RbSb4F13 in I4/m, electrons in the conduction band; HSE06+SOC; Seebeck coefficient at 300 K and a carrier concentration of 1e+18 cm⁻³: -612 μV K⁻¹; Seebeck coefficient at 300 K and a carrier concentration of 1e+19 cm⁻³: -415 μV K⁻¹; Seebeck coefficient at 300 K and a carrier concentration of 1e+20 cm⁻³: -225 μV K⁻¹; Seebeck coefficient at 300 K and a carrier concentration of 1e+21 cm⁻³: -73 μV K⁻¹
film of TmTl(100) (Pm-3m) on VN(100) (Fm-3m); r²SCAN+rVV10; W_sep: 2.84 J m⁻²; shortest interatomic distance across the interface: 2.22 angstrom; work function difference (film minus the substrate): -0.16 eV
Ba2Zn2O2TeSe in P3m1; DFT-r2SCAN (remark: signs depend on the cell's orientation); clamped-ion electro-optic coefficient r33: -1.16 pm/V; clamped-ion electro-optic coefficient r51: 0.07 pm/V; clamped-ion electro-optic coefficient r13: 0.05 pm/V; clamped-ion electro-optic coefficient r22: -0.17 pm/V
Ni3InSn5 in C2/m, 119Sn Mössbauer resonance; DFT-r2SCAN; mean IS (vs. CaSnO3 or SnO2): 2.28 mm/s
SnS in I4/m, (100) surface, 5.5 Å film; HISS; calculated direct gap E_g,dir: 2.277 eV; vs experimental value: bulk SnS (alpha-SnS, orthorhombic Pnma): smallest direct gap 1.39 eV (single crystal, 27 K, spectroscopic ellipsometry)
Y2MgF8 in C2/m; DFT-r2SCAN (remark: without LO-TO splitting); highest phonon wavenumber at q = 0 (without LO–TO splitting): 606 cm-1
amorphous 34.5Al2O3·56.1SiO2·9.4Y2O3; DFT-HSE06 (remark: a learned potential made the glass); calculated energy gap including band tails: 5.669 eV
SrNiRuGe2 in I-4m2, -1.5% biaxial strain parallel to (001); r²SCAN+rVV10; V/N: 18.1 Å³ per atom
KHgScCl6 in P-31c; r²SCAN+rVV10; DOS effective mass m_d* of the conduction band: 2.8 m0; effective density of states at the conduction band edge at 300 K: 1.1e+20 per cm³; energy separation between the two lowest conduction bands: 0.00 eV; effective hole mass: 9.9 m0; effective hole mass for density of states calculations: 20 m0; N_v at 300 K: 2.2e+21 per cm³
CaLa2Ga3 in P4/mmm; DFT-r2SCAN; formation enthalpy: -0.56 eV atom⁻¹
In2V2O7(110) surface in Cm, O-terminated, with O and V beneath, from the bulk band edges; DFT-HSE06; surface ionization potential (IP): 7.33 eV
amorphous Si2N2O, interstitial C, mean over sites, Fermi level at the valence band's top, against graphite; DFT-r2SCAN (remark: the same calculation in HSE06 failed its lab check in oxides; a learned potential made the glass); formation energy in charge state +2: 2.29 eV; formation energy in charge state +1: 3.03 eV; formation energy in charge state 0: 3.40 eV; formation energy in charge state -1: 5.57 eV; formation energy in charge state -2: 8.15 eV
C6H3I2NO3 in P-1; TASK; calculated direct gap E_g,dir: 2.212 eV
BaCuSb in P6_3/mmc, holes; r²SCAN+SOC (remark: The undoped crystal's own electrons and holes change the coefficient by 10 μV/K or more up to 10²⁰ per cm³ at 300 K, up to 10²⁰ at 600 K and up to 10²⁰ at 900 K, and the second set's often at heavier doping and lower temperature too. Those values, of which some even have their sign reversed, hang on the overlap, and on giving electrons and holes the same relaxation time. r2SCAN can close a real gap. HSE06 gives these bands no gap); maximum power factor divided by relaxation time at 300 K: 2.8 ×10¹⁰ W/(m K² s); maximum power factor divided by relaxation time at 600 K: 8.8 ×10¹⁰ W/(m K² s); maximum power factor divided by relaxation time at 900 K: 18 ×10¹⁰ W/(m K² s)
K4In2Si8O21 in P2_1/c; DFT-r2SCAN; silicon 3p occupation number per atom: 0.9; mean energy of the filled silicon 3p states measured from the valence band edge: -4.50 eV; oxygen 2p occupation number per atom: 5.2; mean energy of the filled oxygen 2p states measured from the valence band edge: -2.55 eV
GdHAt2 in P63/mmc; r²SCAN+rVV10; DOS effective mass m_d* of the conduction band: 31 m0; effective density of states at the conduction band edge at 300 K: 4.3e+21 per cm³; gap to the next-higher conduction band in the same spin channel: 0.00 eV; effective hole mass: 1.0 m0; effective hole mass for density of states calculations: 1.8 m0; N_v at 300 K: 6.1e+19 per cm³